When rock-salt CrN (space group Fm-3m) is calculated with PBEsol, the spin moment of Cr is 1.87 μB. As measured, CrN (Fm-3m) has an ordered moment of 2.4 μB (for Cr, in the orthorhombic phase below the Néel point, by neutron diffraction).